DFT results

Ti4RhIn3 (P4/mmm) was studied in DFT (r2SCAN), where its reflectivity (450 nm) equals 49 %, its reflectivity (550 nm) equals 48 %, its reflectivity (633 nm) equals 52 % and its reflectivity (650 nm) equals 52 %.

CsKTe (F-43m, no. 216) was studied in DFT-PBEsol, where its average volume per atom equals 50.9 Å³ per atom.

Within DFT (r2SCAN), CaFeOSe (Pnma) (at 300 K) is found to have a phonon thermal conductivity (κph) of 4.9 W/(m·K), a phonon thermal conductivity of the isotopically pure crystal of 5.0 W/(m·K), a lattice thermal conductivity at a crystallite size of 100 nm of 3.0 W/(m·K), a lattice thermal diffusivity of 2.5 mm²/s, a CV per unit volume of 1.95 MJ/(m³ K) and a Cv-weighted anharmonic phonon linewidth as % of frequency of 1.7.

beta-FeSi2 was studied in hybrid DFT (HSE06), where its a equals 9.779 angstrom, its cell parameter along the b axis equals 7.650 angstrom and its lattice parameter c equals 7.728 angstrom. In experiments on it, a = 9.879, b = 7.801, c = 7.837 Å (polycrystal, 295 K, powder X-ray diffraction, on the paper's own axes).

BaLaZnNbO6 (P1, no. 1) ([001] axis strained uniaxially by -3%) was studied in MACE-MPA-0 (machine-learned potential), where its strain energy equals 5.363 meV per atom and its σ_uniaxial (tensile > 0) equals -3.996 GPa.

chalcopyrite AgAlTe2 (temperature: 300) was studied in Boltzmann equation in PBEsol, where its isotropic average of κph at room temperature from the Peierls-Boltzmann equation at the PBEsol level equals 2.16 W/(m·K), its lowest directional κL at room temperature from the PBEsol phonon Boltzmann transport equation equals 2.04 W/(m·K), its ratio of κph in the most conductive direction to that in the least conductive (300 K, Boltzmann equation, PBEsol) equals 1.09, its PBEsol-BTE average phonon linewidth normalized by frequency at room temperature equals 2.31 % and its interband tunnelling share of κ_lat at room temperature (Boltzmann equation, PBEsol functional) equals 3.74 %.

Within r²SCAN+rVV10, Ba7BiSb2O2 (I4/mmm) is found to have a D(EF) of 0.38 per eV per atom.

GaSe2 (P-1, no. 2) was studied in r²SCAN+rVV10 (remark: without LO-TO splitting), where its ω_max(Γ) equals 314 cm-1.

amorphous Ge20Sb15Te37Se28 was studied in r²SCAN+rVV10 (remark: a learned potential made the glass), where its constant-volume specific heat (harmonic approximation, 500 K) equals 0.241 J/g·K and its constant-volume specific heat (harmonic approximation, 600 K) equals 0.242 J/g·K.

Within DFT (r2SCAN), the interchange of one Sc atom and one Ta atom in ScTaO4 (Pnc2, no. 30) (charge: 0) is found to have a ΔE for site exchange of a nearby atom pair of 0.50 eV.

Within MACE-MPA-0 (machine-learned potential), Hg4ZnS4Se (R3m, no. 160) is found to have a compression modulus of 50 GPa.

Within r²SCAN and r²SCAN+rVV10, Ba2MgS3 (Pnma, no. 62) is found to have a highest LO frequency of the IR-active modes of 379 cm-1.

Mg2Ni6N (Fm-3m) was studied in DFT (r2SCAN), where its magnetic moment equals 0.09 μB/atom.

BaAg2O4 (I41/a, no. 88) was studied in DFT (r2SCAN), where its electron density-of-states effective mass equals 10 m_e, its conduction band effective density of states Nc at room temperature equals 8.4e+20 cm^-3, its energy difference between the first and second conduction bands equals 0.09 eV, its hole effective mass mh* equals 5.7 m_e, its effective hole mass for density of states calculations equals 13 m_e and its Nv at room temperature equals 1.2e+21 cm^-3.

Within r²SCAN with HSE06 band edges, Sr vacancy in SrZnO2 (Pnma) (in the growth that favours it most) is found to have a midgap formation energy of 1.35 eV.

W2C (P-31m) (at 300 K) was studied in DFT (r2SCAN) (remark: metallic, and in good metals electrons carry most of the heat; the lattice part leaves out scattering by electrons, so may be too high), where its κel at room temperature from the Wiedemann–Franz relation equals 16 W/(m·K), its κ_lat (a axis) equals 14 W/(m·K), its lattice thermal conductivity κl in the b direction equals 14 W/(m·K) and its lattice thermal conductivity κl in the c direction equals 12 W/(m·K). In experiments on W2C (phase not stated), the thermal conductivity is 29 W/(m K) (298 K) and the thermal conductivity is 29.3 W/(m K).